Experimental results

Task: give the experimental result for Ho4CdPt (F-43m, Z = 16, Guinier powder X-ray diffraction).
Answer: volume of the conventional unit cell 2490 Å³

Task: give the experimental result for Ba(CuTe)2 (Pnma, Z = 4, powder X-ray diffraction).
Answer: volume of the conventional unit cell 517 Å³